Simulation summary

Task: estimate the r2SCAN+U result for barium ferrate (space group Pnma).
Answer: ρ 4.69 g/cc and E_hull (compound itself excluded from the hull) 122 meV/atom

Q: What does r2SCAN+rVV10 give for TiSnO₃ (space group R3m)?
A: The heat of formation is -2.52 eV atom⁻¹.

Q: What does HSE06 give for Na₂Be(CO₃)₂ (space group C2)?
A: The computed band gap is 6.98 eV.

Q: What does MACE-MPA-0 (machine-learned potential) give for Pd₈SbI (space group P4̄)?
A: The cell volume per atom is 17.8 A^3/atom.

Task: estimate the r2SCAN+rVV10 result for tellurium dioxide (space group P4₁2₁2).
Answer: computed band gap 3.77 eV
As measured, it has an optical gap of 3.69 eV (from a Tauc plot for an indirect gap, at room temperature, by diffuse reflectance, on a powder).

Task: estimate the r²SCAN result for In₂Mo₆Se₇ (space group R3).
Answer: heat of formation -0.51 eV atom⁻¹

Q: What does HSE06 give for ScNbN₂ (space group P6₃/mmc)?
A: The computed direct band gap is 0.42 eV.

Task: estimate the r²SCAN result for Sr₂CoRuO₆ (space group P1).
Answer: ρ 5.81 g/cc, E_hull (compound itself excluded from the hull) 47 meV/atom and cohesive energy of the solid 5.21 eV atom⁻¹

Task: estimate the PBEsol result for Ni₇B₃ (space group P6₃mc).
Answer: ρ 8.29 g/cc and total DOS at the Fermi energy 0.51 per eV per atom

Task: estimate the r2SCAN, of the electrons alone, at long wavelengths result for Ca2P2O7 (space group C2/m).
Answer: index of refraction (n) 1.624 and birefringence magnitude 0.029
Experiment gives Ca2P2O7 (phase not stated) a refractive index of 1.585 (at 589 nm).

Task: estimate the r²SCAN result for Ba₂HgAlSi₂ (space group P6̄m2).
Answer: ρ 5.39 g/cc, E_hull (compound itself excluded from the hull) 32 meV/atom and total DOS at the Fermi energy 0.41 per eV per atom

Q: What does r²SCAN give for AgAlO2 (space group Pna21)?
A: The ω_max(Γ) without LO-TO splitting is 870 cm-1, the position of the strongest IR band is 847 cm-1, the strength of the most intense infrared absorption line normalised to the summed strength of all lines is 16 %, the maximum IR mode intensity is 360 km/mol per formula unit and the total integrated infrared absorption intensity per unit volume is 44.89 km/mol per Å³.
Experiment gives AgAlO2 (3-layer polytype, R-3m) a highest zone-centre phonon of 711 cm⁻¹ (powder, Raman).

Task: estimate the r²SCAN result for Ni₄GeSi (space group Pmc2₁).
Answer: shear modulus μ 58.9 GPa and modulus of elasticity 161 GPa

Q: What does r²SCAN give for tetragonal double perovskite barium holmium tantalate?
A: The optical permittivity ε_opt is 4.28, the lowest zone-center optical phonon frequency is 25 cm-1, the highest optical phonon frequency for q → 0 including the nonanalytic term is 822 cm-1 and the mean polar phonon frequency is 136 cm-1.

Task: estimate the PBEsol result for BiCrSiO₅ (space group C2/c).
Answer: ρ 6.60 g/cc

Q: What does r²SCAN give for Ba₂ZnAs₂ (space group Ibam)?
A: The electron effective mass is 0.60 m_0.

Task: estimate the r2SCAN+U result for CrO(AsO₄) (space group Cc).
Answer: ρ 3.46 g/cc

Q: What does r²SCAN give for NaCa₂In (space group Fm3̄m)?
A: The heat of formation is -0.34 eV atom⁻¹.

Task: estimate the SevenNet-0+D3(BJ) (machine-learned potential) result for a nanosheet of indium monotelluride (space group R3m) (3 monolayers).
Answer: cleaving energy 0.34 J m-2

Task: estimate the the Bethe-Salpeter equation (on r2SCAN's bands) result for tungsten oxytetrachloride (space group I4).
Answer: total oscillator strength per unit volume of the lowest-energy bright exciton 1.99 per nm³, E(S1) − E(T1) 844.1 meV, oscillator strength of the first bright exciton along its strongest polarization direction 3.0 per nm³, BSE-calculated electron–hole binding energy of the lowest-lying spin-singlet exciton 1.319 eV and energy offset ΔE of the lowest optically bright exciton from the lowest singlet state 195 meV

Task: estimate the r2SCAN+rVV10 result for Zn₈(ClO₄)(NO₃)₁₅ (space group R3).
Answer: ρ 3.01 g/cc, E_hull (compound itself excluded from the hull) 34 meV/atom and cohesive energy of the solid 3.69 eV atom⁻¹

Task: estimate the PBE result for Y3ScIn4 (space group Im-3m).
Answer: shear modulus μ 20.9 GPa and modulus of elasticity 56 GPa

Task: estimate the MACE-MPA-0+D3(BJ) (machine-learned potential) result for a nanosheet of SnZnTe₂ (space group R3m) (3 monolayers).
Answer: cleaving energy 0.38 J m-2

Task: estimate the PBE result for the (100) surface of LaSi2TaO8 (space group I-4m2) (6.9 Å film) (remark: doubtful: it includes the strain energy of another functional's geometry).
Answer: E_surf 0.38 J m-2

Q: What does rSCAN give for NaCl-type barium telluride (+1.5% uniaxial deformation along [110], cell otherwise fixed) (remark: doubtful)?
A: The electron effective mass is 0.38 m_0.

Q: What does LDA give for fcc Ca (space group Fm-3m) (-1.5% biaxial strain in the (001) plane)?
A: The DOS near EF (about ±0.2 eV) is 1.298 states/eV per atom, the mean Fermi speed is 3.385 10⁵ m/s, the Drude plasma energy ħω_p averaged over directions is 3.655 eV, the ħω_p,ab is 3.690 eV, the Drude plasma energy ħω_p along the c axis is 3.583 eV and the orientationally averaged ρλ figure of merit is 12.34 10⁻¹⁶ Ω m².

Task: estimate the PBE result for Mg₂Hg (space group Pnma).
Answer: cell volume per atom 21.6 A^3/atom
Measurements on it find a volume of 21.05 Å³/atom (diffraction).

Q: What does PBEsol give for RbLuSe₂ (space group R3̄m)?
A: The cell volume per atom is 28.5 A^3/atom.
Experiment gives it a volume of 29.06 Å³/atom (153 K, diffraction).

Task: estimate the r²SCAN result for NiNbS₂ (space group P6₃mc).
Answer: incompressibility 143 GPa

Task: estimate the PBE result for TaNiB₂ (space group Pnma).
Answer: cell volume per atom 9.6 A^3/atom
Measurements on TaNiB2 (Pnma) find a volume of 9.58 Å³/atom (diffraction).

Q: What does LDA give for Pt_{S}× in Pt₃S₂Se₄ (space group C2/m) (27-atom simulation cell)?
A: The DOS near EF (about ±0.4 eV) is 0.222 states/eV per atom.

Q: What does r²SCAN give for AgMnF5 (space group C2/c)?
A: The heat of formation is -2.26 eV atom⁻¹.